Task: estimate the r2SCAN result for tetragonal Ca3ScMg4 (space group P4/mmm).
Answer: number of electrons in occupied 3d states per Sc atom 2.1 and occupied Sc 3d band center relative to the Fermi level -0.86 eV

Q: What does r²SCAN with HSE06 band edges give for La vacancy in La2NBr2F (space group Ibam) (in the growth that favours it most) (remark: further charges may be stable)?
A: The formation energy E_f of the defect with charge -3 for a Fermi level at the top of the valence band is 10.27 eV.

Task: estimate the r²SCAN with HSE06 band edges result for the H interstitial in tetragonal TbBi2O4Br (space group P4/mmm) (in the growth that favours it most).
Answer: formation energy E_f of the defect with charge +1 for a Fermi level at the top of the valence band -0.87 eV, formation energy E_f of the defect with charge 0 for a Fermi level at the top of the valence band 1.39 eV and formation energy E_f of the defect with charge -1 for a Fermi level at the top of the valence band 4.17 eV

Task: estimate the r2SCAN result for Ba3Sr4Ca5 (space group P-1).
Answer: bulk modulus B_0 11 GPa

In experiments on unstrained ZnS (phase not stated), the electron mass is 0.28 m_e (300 K).
Q: What does r2SCAN give for 15R-ZnS (+3% biaxial strain in the (0001) plane)?
A: The m_e* is 0.19 m₀.

Q: What does vdW-DF3-opt2 give for calcite-type VBO3 (space group R-3c)?
A: The enthalpy of formation is -2.49 eV per atom.

Q: What does HSE06 give for Ga4C2SSe (space group I-4)?
A: The calculated band-gap energy is 2.25 eV.

Task: estimate the r2SCAN result for tetragonal Ca5ZnGa4 (space group P4/mmm).
Answer: interband imaginary permittivity ε″ at 0.5 eV 42, interband imaginary permittivity ε″ at 0.75 eV 23, interband imaginary permittivity ε″ at 1 eV 16, interband imaginary permittivity ε″ at 1.25 eV 14, interband imaginary permittivity ε″ at 1.5 eV 17 and interband imaginary permittivity ε″ at 2 eV 8.9

Task: estimate the r²SCAN with HSE06 band edges result for a Mg antisite on the Si site in olivine-type Mg2SiSe4.
Answer: (2+/0) charge transition level above the VBM 0.65 eV, (2+/0) charge transition level below the CBM 2.42 eV, (−/2−) charge transition level above the VBM 1.03 eV and (−/2−) charge transition level below the CBM 2.04 eV

Task: estimate the PET-OMat-S (machine-learned potential) result for AgPbInS3 (space group Cm).
Answer: lowest optical phonon frequency at Γ (imaginary shown as negative) 31.21 cm^-1

Task: estimate the HSE06 result for rhombohedral Ga3Cm(BO3)4 (space group R32).
Answer: calculated band-gap energy 6.39 eV

Task: estimate the r2SCAN result for Mg3PdGa3Si2 (space group P-62m).
Answer: EFG V_zz (Mg) -0.45 ×10²¹ V/m², quadrupole asymmetry parameter for magnesium 0.31, magnitude of the Mg quadrupole coupling constant 2.17 MHz, position of the highest-frequency peak in the magnesium NQR spectrum 0.640 MHz, EFG V_zz (Pd) 4.98 ×10²¹ V/m² and quadrupole asymmetry parameter for palladium 0.00

When CaCo2Si2 (I4/mmm) is measured, a = 3.916, c = 9.918 Å (X-ray diffraction).
Task: estimate the r2SCAN result for tetragonal CaCo2Si2 (space group I4/mmm).
Answer: density 4.814 g cm⁻³, average nearest-neighbor distance ⟨d_NN⟩ 2.406 Å, a 3.866 Å, c lattice constant 9.882 Å and mean bond length between the Co site and its 4 nearest neighbours 2.248 Å

Task: estimate the r²SCAN+U result for triclinic KNi3AlSi3O10(OH)2 (space group P1).
Answer: closest H–O contact distance 0.96 Å, closest Si–O contact distance 1.59 Å, closest Al–O contact distance 1.74 Å, closest Ni–O contact distance 2.00 Å and closest K–O contact distance 2.73 Å

Task: estimate the r2SCAN result for RbMoBr6 (space group R-3m).
Answer: maximum local spin moment 0.952 Bohr magnetons

Task: estimate the r2SCAN result for pseudobrookite-type Sc2TiO5 (at 300 K).
Answer: ω at 50% κ_ph accumulation 83 cm^-1 and ω at 90% κ_ph accumulation 280 cm^-1

Task: estimate the r²SCAN+U result for BiNiIrO6 (space group P42nm) (at 600 K).
Answer: lattice thermal conductivity κ_L 5.2 W/mK, phonon thermal conductivity of the isotopically pure crystal 5.2 W/mK, κ_ph with boundary scattering for 100 nm grains 3.7 W/mK, phonon thermal diffusivity D_ph 1.6 mm²/s, volumetric heat capacity at constant volume 3.29 MJ/(m³ K) and anharmonic phonon line width in % of frequency (heat-capacity-weighted average) 2.9

Task: estimate the r²SCAN+rVV10 result for tetragonal MoO2(101)/tetragonal Sn(100).
Answer: separation work 1.13 J/m2 and shortest interatomic distance across the interface 2.92 Å

Q: What does r2SCAN give for cubic CeAu2Cd (space group Fm-3m)?
A: The Ce-projected spin moment magnitude from a calculation with spin-orbit coupling is 0.95 Bohr magnetons and the net spin magnetic moment including spin–orbit interaction is 1.12 μB per formula unit.

Q: What does LDA give for tetragonal Nb8Cu3Ag (space group I4mm) (remark: doubtful: it includes the strain energy of another functional's geometry)?
A: The excess enthalpy over a mechanical mixture of P4/nmm Nb2Cu and P4/nmm Nb2Ag is 12.39 meV per atom.

Task: estimate the PET-MAD-S 1.6+D3(BJ) (machine-learned potential) result for a two-dimensional structure of rhombohedral La2GeI2 (space group R-3m) (3 layers).
Answer: cleavage energy E_cl 0.20 J/m2

Task: estimate the r2SCAN result for tetragonal Mn2ZnIn (space group P4/mmm).
Answer: shear modulus G 45.8 GPa, E 115 GPa, Poisson's ratio 0.26, density 7.34 g cm⁻³, bulk modulus under hydrostatic loading 79.4 GPa and Ranganathan–Ostoja-Starzewski anisotropy index 1.2

Task: estimate the PBEsol+DMFT result for the (100) face of tetragonal Mg4MnSTe4 (space group I-4) (9.8 Å film).
Answer: maximum long-time d-shell magnetic moment in the paramagnetic phase 4.766 Bohr magnetons and max. instantaneous d moment 4.792 Bohr magnetons

Task: estimate the r2SCAN result for Sc3Se2S2 (space group R-3m).
Answer: bulk modulus B_0 35 GPa

Task: estimate the r²SCAN+rVV10 result for cubic CoSi2(111)/hexagonal BN(0001) (remark: this method failed a lab check: work of separation).
Answer: separation work 0.372 J/m2

Q: What does PBE give for tetragonal Tl2CdSnSe4 (space group I-42m)?
A: The enthalpy of formation is -0.46 eV per atom.

Task: estimate the r²SCAN+U result for CuFeV2O7 (space group C2).
Answer: average phonon frequency of the Cu atoms 114 cm^-1, average phonon frequency of the Fe atoms 226 cm^-1, average phonon frequency of the V atoms 390 cm^-1 and average phonon frequency of the O atoms 415 cm^-1

Q: What does MACE-MPA-0 (machine-learned potential) give for tetragonal Cd2SiTe4 (space group I-42m) (on the lattice of Hg2SiTe4)?
A: The elastic stiffness coefficient c44 is 15.96 GPa, the Poisson's ratio (Voigt–Reuss–Hill average) is 0.275, the v_L (polycrystal) is 2.613 km/s, the speed of sound (shear waves, polycrystal) is 1.455 km/s and the θ_D from elastic constants is 146.0 K.

Task: estimate the HSE06+SOC result for electron carriers in orthorhombic Zr2SeS3 (space group Pmn2_1).
Answer: maximum PF/τ at room temperature 27 ×10¹⁰ W/(m K² s), maximum PF/τ at 600 K 69 ×10¹⁰ W/(m K² s) and maximum PF/τ at 900 K 100 ×10¹⁰ W/(m K² s)

Task: estimate the r²SCAN+rVV10 with HSE06 band edges result for Pt(001) deposited on Sc2O3(110).
Answer: n-type barrier height 3.21 eV

Task: estimate the r²SCAN+U result for a random alloy of Sr2V0.25Cr0.75O4 (space group I4/mmm).
Answer: enthalpy of formation -2.88 eV per atom

Task: estimate the PBEsol result for monoclinic PdAuCu3 (space group C2/c).
Answer: near-Fermi-level density of states (DOS, window half-width ≈ 0.2 eV) 0.308 states/eV per atom